According to HSE06, bismuth copper oxysulfide [P4/nmm] has a calculated Eg^dir of 1.55 eV, a calculated Eg (with SOC) of 0.97 eV and a calculated lowest direct bandgap including spin-orbit interaction of 1.07 eV. When it is measured, the band gap is 1.07 eV (powder, infrared diffuse reflectance) and the optical gap is 1.1 eV (powder, 298 K, approximate, optical absorption spectroscopy).
At the HSE06 level, BaBO3H [P21/c] shows a calculated Eg^dir of 5.87 eV and a calculated Eg (with SOC) of 5.77 eV.
According to HSE06, ordered FrBr0.75Cl0.25 [Pm-3m] has a calculated Eg^dir of 5.07 eV, a calculated Eg (with SOC) of 4.78 eV and a calculated lowest direct bandgap including spin-orbit interaction of 4.78 eV.
According to r2SCAN, LiK2Si4As5Te2 [Cmc21] has a calculated Eg^dir of 1.85 eV.
At the HSE06 level, AgIn4GaSe8 [P-42m] shows a calculated Eg^dir of 1.38 eV and a calculated Eg (with SOC) of 1.28 eV.
According to HSE06, VMnCa2O6 [P-1] has a calculated Eg^dir of 1.46 eV.
According to HSE06, GaBa2KO4 [Pnma] has a calculated Eg^dir of 4.99 eV.
At the HSE06 level, PuCu2Ba2S5 [C2/m] shows a calculated Eg^dir of 1.13 eV.
At the HSE06 level, TaUCaO6 [P-31c] shows a calculated Eg^dir of 3.61 eV.
At the HSE06 level, GaTlNa2F6 [R3] shows a calculated Eg^dir of 6.04 eV, a calculated Eg (with SOC) of 5.62 eV and a calculated lowest direct bandgap including spin-orbit interaction of 5.86 eV.
At the HSE06 level, SnBaTe3 [C2/m] shows a calculated Eg^dir of 1.14 eV, a calculated Eg (with SOC) of 0.92 eV and a calculated lowest direct bandgap including spin-orbit interaction of 0.92 eV.
According to HSE06, disilver hydrogen phosphate [P3112] has a calculated Eg^dir of 3.10 eV and a calculated Eg (with SOC) of 2.89 eV.
According to r2SCAN, BiGaV2O8 [P-3m1] has a calculated Eg^dir of 3.21 eV and a calculated Eg (with SOC) of 2.48 eV.
According to HSE06, C12H16I3KMnO15 [P1] has a calculated Eg^dir of 2.77 eV and a calculated Eg (with SOC) of 2.55 eV.
According to HSE06, ZrNpScO6 [P42nm] has a calculated Eg^dir of 3.23 eV.
According to r2SCAN, ordered Sr0.25Ca0.75S [P4/mmm] has a calculated Eg^dir of 2.83 eV.
According to HSE06, potassium hydrogen disilicate [C2/m] has a calculated Eg^dir of 6.72 eV and a calculated Eg (with SOC) of 6.63 eV.
At the HSE06 level, Si [Imma] shows a calculated Eg^dir of 1.52 eV and a calculated Eg (with SOC) of 1.44 eV. When Si (Fd-3m) is measured, the band gap is 1.11 eV (indirect). When Si (phase not stated) is measured, the smallest direct gap is 3.4 eV (4.2 K, at the Γ point).
At the r2SCAN+rVV10 level, barium hexaferrite (BaFe12O19) shows a calculated Eg^dir of 1.23 eV.
According to HSE06, LiRb2Sb [Cmcm] has a calculated Eg^dir of 1.56 eV, a calculated Eg (with SOC) of 1.33 eV and a calculated lowest direct bandgap including spin-orbit interaction of 1.45 eV.
According to HSE06, UHgBr6 [P-1] has a calculated Eg^dir of 2.87 eV.
According to r2SCAN, InAgZr [F-43m] has a calculated Eg^dir of 0.22 eV.
According to HSE06, YLaB2O6 [P-1] has a calculated Eg^dir of 6.74 eV.
According to HSE06, magnesium hexafluorostannate [P312] has a calculated Eg^dir of 7.72 eV, a calculated Eg (with SOC) of 7.59 eV and a calculated lowest direct bandgap including spin-orbit interaction of 7.71 eV.